Computed values

Experimentally, BiAgP2Se6 (R-3) has a band gap of 1.6 eV (an indirect gap, at 20 K, by optical transmission, on a thin flake). According to HSE06, BiAgP<sub>2</sub>Se<sub>6</sub> (R-3) (after r2SCAN+rVV10 structural relaxation) has a theoretical bandgap of 2.0 eV.
According to HSE06, Ga4TiO8 (C2/m) has a theoretical bandgap of 4.3 eV.
According to PBEsol, LaAuSbBi (Pmm2) has a theoretical bandgap of 0.0 eV.
According to PBEsol, ordered Mg<sub>0.25</sub>Hg<sub>0.125</sub>Zn<sub>0.625</sub>Se (P3m1) has a theoretical bandgap of 0.5 eV.
At the r²SCAN level, In<sub>7</sub>Ni<sub>4</sub>La<sub>3</sub> (C2/m) shows a theoretical bandgap of 0.0 eV.
At the HSE06 level, K2RbScI6 (R3) (on the lattice of K2RbYI6) shows a theoretical bandgap of 3.9 eV.
At the HSE06 level, WNb (P42/mmc) (on the lattice of WMo) shows a theoretical bandgap of 0.0 eV.
According to HSE06, Ba4NiRe2O12 (R-3m) has a theoretical bandgap of 3.4 eV.
At the HSE06 level, KNa2InF6 (R3) shows a theoretical bandgap of 7.5 eV.
At the HSE06 level, Co<sub>5</sub>Pt (P-62m) shows a theoretical bandgap of 0.0 eV.
At the optB88-vdW level, AuTlSe (P4/nmm) (remark: doubtful: it relaxed to a cell whose proportions differ from the given one's by over 8%) shows a theoretical bandgap of 0.0 eV.
According to HSE06, Zn<sub>4</sub>Mg<sub>2</sub>S<sub>3</sub>Se<sub>3</sub> (P2/m) (in the unit cell of Mg<sub>2</sub>Cd<sub>4</sub>S<sub>3</sub>Se<sub>3</sub>) has a theoretical bandgap of 1.0 eV.
As measured, TaTe2 (C2/m) has a band gap of 0 eV (metallic, no gap). At the r²SCAN+rVV10 level, tantalum(IV) telluride (P-6m2) shows a theoretical bandgap of 0.0 eV.
According to HSE06, GaScZnO<sub>4</sub> (R3m) has a theoretical bandgap of 4.2 eV.
At the GW (G0W0@r²SCAN) level, BeHg2ZnTe4 (R3m) shows a theoretical bandgap of 1.1 eV.
According to r²SCAN+SOC, La2PdSi3 (Pmm2) has a theoretical bandgap of 0.0 eV.
At the r²SCAN level, La4NiAl12 (Im-3m) shows a theoretical bandgap of 0.0 eV.
At the r²SCAN+U level, K3Ca2NpO6 (C2/m) shows a theoretical bandgap of 1.8 eV.
According to HSE06, a statistically disordered mixed crystal of Sn<sub>0.896</sub>Ge<sub>0.104</sub>Se (Pnma) has a theoretical bandgap of 1.1 eV.
According to r²SCAN+rVV10, La<sub>2</sub>SbO<sub>5</sub> (P-1) has a theoretical bandgap of 3.2 eV.
According to HSE06, hydroboracite (CaMgB<sub>6</sub>O<sub>8</sub>(OH)<sub>6</sub>·3H<sub>2</sub>O) has a theoretical bandgap of 7.3 eV.
As measured, SiC (2H, P63mc) has a band gap of 3.33 eV (indirect, exciton gap). At the DD-RSH-CAM level, carborundum (P4<sub>2</sub>/mnm) shows a theoretical bandgap of 3.2 eV.
According to HSE06, Zn<sub>2</sub>BeMnO<sub>4</sub> (I-42m) (-2.4% uniaxial deformation along [110], cell otherwise fixed) has a theoretical bandgap of 2.2 eV.
According to r²SCAN, RuSrO<sub>4</sub> (I4<sub>1</sub>/a) has a theoretical bandgap of 0.9 eV.